r²SCAN gives tetragonal Mg3ZrPd12 in P4/mmm a (ρλ)_max (worst transport axis) of 23.3 ×10⁻¹⁶ Ω m². r2SCAN+SOC predicts that rhombohedral ordered InTe0.5S0.5 in R3m (remark: doubtful: the result may owe much to the strain of another method's geometry) has a computed minimum vertical band gap of 0.681 eV. r2SCAN+U predicts that cubic CaCo3Pd4O12 in Im-3 has a DOS at E_F of 0.37 per eV per atom. r²SCAN gives monoclinic RhIr3Ge4 in Pm a 450 nm reflectance of 47 %, a 550 nm reflectance of 44 %, a 633 nm reflectance of 46 % and a 650 nm reflectance of 46 %. r2SCAN+rVV10 gives the hexagonal Nb3S4(10-10)/hexagonal La(0001) interface a work of interfacial separation of 2.32 J m⁻², a d_min (film–substrate) of 2.76 Å and a work function difference (Nb3S4 minus La) of 0.175 eV. r2SCAN+U predicts that monoclinic ZnNiGaO4 in C2/c has a Ni quadrupolar coupling magnitude of 21.0 MHz, a highest ν_NQR(Ni) of 10.5 MHz, an EFG V_zz (Ga) of -3.75 ×10²¹ V/m², a quadrupole asymmetry parameter for gallium of 0.50, a Ga quadrupolar coupling magnitude of 15.5 MHz and a highest ν_NQR(Ga) of 8.07 MHz. HSE06 gives Sb2TeS2 in C2/m a computed band gap E_g of 0.91 eV. r²SCAN gives cubic Ni2ZnGa in Fm-3m a DOS at E_F of 0.50 per eV per atom. Experimentally, Fe3Sn2 (R-3m) has a net moment of 1.18 μB/atom (roughly, at 5 K). r²SCAN gives kagome Fe3Sn2 in R-3m a magnetization M of 1.47 Bohr magnetons per atom. r²SCAN predicts that rhombohedral Zn3InAlO6 in R3m has a B/G ratio of 3.02, a longitudinal elastic wave velocity (v_l) of 6.56 km s⁻¹, a transverse acoustic velocity of 3.14 km s⁻¹, an average speed of sound of 3.53 km s⁻¹, a T_Debye of 467 K and a κ_min of 1.4 W/m-K. r²SCAN predicts that the (100) facet of tetragonal Tb2O(SeO3)2 in P4_2/ncm (differently terminated) (remark: may be polar) has a surface energy per unit area of 1.81 J m⁻². r2SCAN+rVV10 predicts that GaTeSe2 in P1 has an occupied Te 5p band center relative to the valence band maximum of -3.33 eV, an occupation n_4p per Se atom of 4.4 and an occupied Se 4p band center relative to the valence band maximum of -3.09 eV. r2SCAN with HSE06 band edges predicts that the Li_Mg defect in trigonal MgGeTeO6 in P-31c (host decomposition products as atomic reservoirs) (remark: further charges may be stable) has a formation energy E_f of the defect with charge +1 for a Fermi level at the top of the valence band of 3.06 eV, a formation energy E_f of the defect with charge 0 for a Fermi level at the top of the valence band of 2.41 eV and a formation energy E_f of the defect with charge -1 for a Fermi level at the top of the valence band of 3.67 eV. r2SCAN+rVV10 gives C9H8OS in P212121 a d_NN(C–H) of 1.07 Å, a closest C–C contact distance of 1.21 Å and a d_NN(O–S) of 1.50 Å. revPBE0 predicts that monoclinic MgY2F8 in C2/m has a computed minimum vertical band gap of 10.52 eV. r²SCAN gives CrPt6Zn in P4/mmm a DOS at E_F of 1.20 per eV per atom. r²SCAN gives RbTh2(PO4)3 in C2/c a B/G ratio of 1.98, a longitudinal elastic wave velocity (v_l) of 5.34 km s⁻¹, a transverse acoustic velocity of 2.93 km s⁻¹, an average speed of sound of 3.27 km s⁻¹, a T_Debye of 407 K and a κ_min of 1.1 W/m-K. revTPSS gives rutile MnF2 in P4_2/mnm (remark: in its own antiferromagnetic order) a magnetization M of 0.00 Bohr magnetons per atom. r²SCAN predicts that tetragonal Pd2Bi in I4/mmm has a 450 nm reflectance of 53 %, a 550 nm reflectance of 51 %, a 633 nm reflectance of 54 % and a 650 nm reflectance of 55 %. r²SCAN predicts that cubic MgTaIrZn in F-43m has a cohesive energy including spin-orbit coupling of 4.65 eV atom⁻¹. r2SCAN+rVV10 predicts that monoclinic Tl3Ho2ScS6 in C2/m (remark: 4f levels left out) has a formation energy relative to the convex hull of 6 meV per atom, a crystallographic density D_x of 6.66 g/cc and an energy of formation including the spin-orbit interaction of -1.656 eV atom⁻¹. r2SCAN+rVV10 shifted to the HSE06 gap gives rhombohedral Cs2K2CdSb2 in R-3m a refractive index n (λ → ∞) of 2.38, an optical permittivity ε_opt of 5.66, a RI at 589 nm of 3.20, an optical birefringence (λ → ∞) of 0.611, a 589 nm birefringence of 1.444 and a direct absorption onset at α = 1 μm⁻¹ of 2.00 eV. HSE06 gives tetragonal ZrNbMo in I4mm an average DOS within approximately ±0.2 eV of the Fermi level of 0.954 states/eV per atom and an avg. Fermi velocity v_F of 3.902 10⁵ m/s. HSE06 + SOC gives the interface of AlAsP (P fraction 0.375) with GaAsP (P fraction 0.6875), coherently strained to (001)-oriented AlAs0.625P0.375 a conduction band discontinuity ΔE_c (positive if higher in GaAs0.3125P0.6875) of 0.307 eV, a valence band discontinuity ΔE_v (positive if higher in AlAs0.625P0.375) of -0.500 eV, a computed E_g(AlAs0.625P0.375) of 2.026 eV and a computed E_g(GaAs0.3125P0.6875) of 1.834 eV.